DFT results

Mn3InAl5 (space group Cmcm)
functional: r2SCAN meta-GGA
remark: the magnetic order is undecided
largest atomic moment: 3.15 μB
magnetisation: 0.00 T
size of the spin polarisation at Fermi level: 0.00 %
lead of parallel spins over the best other order: -24 meV per magnetic atom

Co24Pt5 (space group I-43m)
functional: r2SCAN meta-GGA
largest atomic moment: 2.02 μB
magnetisation: 1.61 T
size of the spin polarisation at Fermi level: 71 %
lead of parallel spins over the best other order: 191 meV per magnetic atom

Cr3MnAl2 (space group P4mm)
functional: r2SCAN meta-GGA
largest atomic moment: 3.32 μB
magnetisation: 0.09 T
size of the spin polarisation at Fermi level: 7 %

Fe7Ga (space group Im-3m)
functional: r2SCAN meta-GGA
largest atomic moment: 2.75 μB
magnetisation: 2.20 T
size of the spin polarisation at Fermi level: 29 %
lead of parallel spins over the best other order: 162 meV per magnetic atom

CaRuSiSe5 (space group Pmmn)
functional: r2SCAN meta-GGA
remark: the magnetic order is undecided
largest atomic moment: 0.16 μB
magnetisation: 0.01 T
size of the spin polarisation at Fermi level: 16 %
lead of parallel spins over the best other order: 0.0 meV per magnetic atom

ZrWN2 (space group P4/mmm)
functional: r2SCAN meta-GGA
remark: the magnetic order is undecided
largest atomic moment: 0.21 μB
magnetisation: 0.00 T
size of the spin polarisation at Fermi level: 0.00 %
lead of parallel spins over the best other order: -1 meV per magnetic atom

CdMn2UO6 (space group R3)
functional: r2SCAN+U+rVV10
largest atomic moment: 4.11 μB
magnetisation: 0.00 T
lead of parallel spins over the best other order: -25 meV per magnetic atom

Y2Mn2O5 (space group Pnnm)
functional: HSE06 hybrid DFT
largest atomic moment: 4.08 μB
magnetisation: 0.00 T
lead of parallel spins over the best other order: -60 meV per magnetic atom

NaIrF6 (space group R-3)
functional: r2SCAN meta-GGA
remark: the magnetic order is undecided
largest atomic moment: 0.91 μB
magnetisation: 0.00 T
lead of parallel spins over the best other order: -1 meV per magnetic atom

Ti3BiN (space group Pm-3m)
functional: r2SCAN meta-GGA
largest atomic moment: 0.65 μB
magnetisation: 0.50 T
size of the spin polarisation at Fermi level: 9 %
lead of parallel spins over the best other order: 15 meV per magnetic atom

RuOs2O6 (space group P42/mnm)
functional: r2SCAN meta-GGA
largest atomic moment: 0.27 μB
magnetisation: 0.02 T
size of the spin polarisation at Fermi level: 9 %

Sn2(S2)(P2S6)2 (space group I4/mmm)
functional: r2SCAN+rVV10
remark: the magnetic order is undecided
largest atomic moment: 0.40 μB
magnetisation: 0.04 T
lead of parallel spins over the best other order: 0.0 meV per magnetic atom

VO2 (space group P4/nmm)
functional: r2SCAN+U
largest atomic moment: 0.70 μB
magnetisation: 0.00 T
lead of parallel spins over the best other order: -25 meV per magnetic atom

MgMnV(PO4)2F2 (space group P-1)
functional: r2SCAN+U
largest atomic moment: 4.16 μB
magnetisation: 0.00 T
lead of parallel spins over the best other order: -2 meV per magnetic atom

K4Fe2O5 (space group P21/c)
functional: r2SCAN meta-GGA
largest atomic moment: 3.52 μB
magnetisation: 0.00 T
lead of parallel spins over the best other order: -269 meV per magnetic atom

Ti2O3 (space group Fddd)
functional: r2SCAN+U
largest atomic moment: 0.69 μB
magnetisation: 0.00 T
lead of parallel spins over the best other order: -47 meV per magnetic atom

CoTi2WN5 (space group Cmc21)
functional: r2SCAN meta-GGA
largest atomic moment: 1.75 μB
magnetisation: 0.00 T
lead of parallel spins over the best other order: -19 meV per magnetic atom

InIrO4 (space group P21/c)
functional: r2SCAN meta-GGA
largest atomic moment: 0.58 μB
magnetisation: 0.00 T
size of the spin polarisation at Fermi level: 0.00 %
lead of parallel spins over the best other order: -66 meV per magnetic atom

Co2VGe (space group Fm-3m)
functional: r2SCAN meta-GGA
largest atomic moment: 1.20 μB
magnetisation: 0.75 T
size of the spin polarisation at Fermi level: 100 %
lead of parallel spins over the best other order: 94 meV per magnetic atom

MnOs (space group Pmma)
functional: r2SCAN meta-GGA
largest atomic moment: 3.20 μB
magnetisation: 0.00 T
size of the spin polarisation at Fermi level: 0.00 %
lead of parallel spins over the best other order: -15 meV per magnetic atom

Co3AgN (space group Pm-3m)
functional: r2SCAN meta-GGA
largest atomic moment: 1.63 μB
magnetisation: 1.06 T
size of the spin polarisation at Fermi level: 64 %
lead of parallel spins over the best other order: 78 meV per magnetic atom

Ti6GaSb (space group Pm-3)
functional: r2SCAN meta-GGA
largest atomic moment: 0.67 μB
magnetisation: 0.00 T
size of the spin polarisation at Fermi level: 0.00 %
lead of parallel spins over the best other order: -7 meV per magnetic atom

Ca3FeRhO6 (space group R-3c)
functional: HSE06 hybrid DFT
remark: the magnetic order is undecided
largest atomic moment: 3.99 μB
magnetisation: 0.00 T
lead of parallel spins over the best other order: 0.0 meV per magnetic atom

MgMn2Ga2O8 (space group Imm2)
functional: r2SCAN+U
largest atomic moment: 2.64 μB
magnetisation: 0.00 T
lead of parallel spins over the best other order: -3 meV per magnetic atom

α-Ce3Al
functional: r2SCAN meta-GGA
remark: the magnetic order is undecided
largest atomic moment: 0.79 μB
magnetisation: 0.00 T
size of the spin polarisation at Fermi level: 0.00 %
lead of parallel spins over the best other order: -1 meV per magnetic atom

KBa7Cu4(AsO4)7(SO4) (space group Pm)
functional: HSE06 hybrid DFT
remark: the magnetic order is undecided
largest atomic moment: 0.75 μB
magnetisation: 0.00 T
lead of parallel spins over the best other order: -7 meV per magnetic atom

CuMnCrO4 (space group P4122)
functional: r2SCAN+U
largest atomic moment: 3.13 μB
magnetisation: 0.97 T
lead of parallel spins over the best other order: 23 meV per magnetic atom

Fe2CrAl (space group F-43m)
functional: r2SCAN meta-GGA
largest atomic moment: 2.85 μB
magnetisation: 0.40 T
size of the spin polarisation at Fermi level: 31 %
lead of parallel spins over the best other order: -103 meV per magnetic atom
expt.: Fe2CrAl (Fm-3m): saturation moment per atom 0.3952 μB (2 K, SQUID)

BaAg23ZnNi7F48 (space group P-1)
functional: r2SCAN+U
remark: the magnetic order is undecided
largest atomic moment: 1.69 μB
magnetisation: 0.07 T
lead of parallel spins over the best other order: -46 meV per magnetic atom

Nb3Mn3GeSiB (space group P-6)
functional: r2SCAN meta-GGA
largest atomic moment: 2.86 μB
magnetisation: 0.00 T
size of the spin polarisation at Fermi level: 0.00 %
lead of parallel spins over the best other order: -49 meV per magnetic atom

Nb7Fe6 μ phase
functional: r2SCAN+rVV10
largest atomic moment: 2.41 μB
magnetisation: 0.00 T
size of the spin polarisation at Fermi level: 0.00 %
lead of parallel spins over the best other order: -55 meV per magnetic atom

LiAcBi (space group P-6m2)
functional: r2SCAN+rVV10
largest atomic moment: 0.25 μB
magnetisation: 0.12 T
size of the spin polarisation at Fermi level: 43 %